Computed values

- tetragonal ThPt₂B₂C (I4/mmm): r²SCAN energy above hull 33 meV/atom, cohesive energy 6.93 eV/atom, states at Fermi level 0.43 per eV per atom, unenhanced Sommerfeld coefficient 6.06 mJ/(mol K²), density 13.63 g/cm³, formation energy with spin-orbit coupling -0.702 eV/atom
- tetragonal La₂Pt₃GaGe₄ (P-4m2): r²SCAN energy above hull 13 meV/atom, cohesive energy 5.28 eV/atom, states at Fermi level 0.37 per eV per atom, unenhanced Sommerfeld coefficient 8.6 mJ/(mol K²), density 10.35 g/cm³, formation energy with spin-orbit coupling -0.939 eV/atom
- K2NiF4-type strontium orthotitanate (Sr2TiO4): r2SCAN, harmonic vibrational entropy at 298 K by r2SCAN 159.6 J/(mol K), highest phonon at Γ without the LO shift by r2SCAN 565 cm⁻¹, most imaginary phonon (negative, or 0 if there is none) by r2SCAN 0 cm⁻¹, lowest optical phonon at Γ (negative if imaginary) by r2SCAN 117 cm⁻¹, mean phonon frequency by r2SCAN 300 cm⁻¹, zero-point energy by r2SCAN 55.7 meV per atom [expt.: standard entropy = 38 cal/(mol K) (298.16 K, low-temperature calorimetry), highest zone-centre phonon = 578 cm⁻¹ (powder, Raman)]
- tetragonal Nb₂MnIn (P4/mmm): PBEsol+DMFT electronic heat capacity coefficient γ 8.904 mJ/(mol K²)
- tetragonal CuPtS₂ (P-4m2): PET-MAD, harmonic, on a structure that the potential relaxed and DFT didn't ratio of the lowest phonon gap's upper edge to its lower (1 if there is no gap) by a learned potential 1.4, zero-point energy by a learned potential 42.1 meV per atom, vibrational entropy at 298 K by a learned potential 116.0 J/(mol K)
- LaNiB3O7 (Cmme): r2SCAN+U vibrational entropy (50 K) 6 J/(mol K), vibrational entropy (100 K) 28 J/(mol K), vibrational entropy (200 K) 85 J/(mol K), vibrational entropy (298 K) 143 J/(mol K), vibrational entropy (600 K) 293 J/(mol K), vibrational entropy (1000 K) 430 J/(mol K)
- orthorhombic CuZnAl (Imm2): r²SCAN energy above hull 93 meV/atom, cohesive energy 3.06 eV/atom, states at Fermi level 0.20 per eV per atom, unenhanced Sommerfeld coefficient 1.44 mJ/(mol K²), density 6.39 g/cm³
- triclinic CdSnGeAsP (P1): r²SCAN vibrational entropy (50 K) 31.5 J/(mol K), vibrational entropy (100 K) 75.0 J/(mol K), vibrational entropy (200 K) 142.0 J/(mol K), vibrational entropy (298 K) 187.5 J/(mol K), vibrational entropy (600 K) 271.5 J/(mol K), vibrational entropy (1000 K) 334.5 J/(mol K)
- trigonal Ti₃NbC₂As₂ (P3m1): r²SCAN energy above hull 11 meV/atom, cohesive energy 6.14 eV/atom, states at Fermi level 0.55 per eV per atom, unenhanced Sommerfeld coefficient 10.32 mJ/(mol K²), density 6.30 g/cm³
- Gd2MgO4 (P-3m1): PET-OMat, harmonic, at constant volume, on a structure that the potential relaxed and DFT didn't harmonic heat capacity at 298 K by a learned potential 143.5 J/(mol K)
- InSiP (R3m): PET-OMAD-S (machine-learned potential) lowest optical phonon at the zone centre (negative if imaginary) 46.47 cm⁻¹, mean linear thermal expansion coefficient at 300 K 4.539 10⁻⁶/K, thermal expansion coefficient across the c axis at 300 K 1.047 10⁻⁶/K, thermal expansion coefficient along the c axis at 300 K 11.52 10⁻⁶/K, mean Grüneisen parameter at 300 K 0.614, heat capacity at constant pressure at 300 K 65.79 J/(mol K)
- tetragonal IrNiCu (I4mm), P = 7.5 GPa: PBEsol+DMFT electronic heat capacity coefficient γ 11.034 mJ/(mol K²)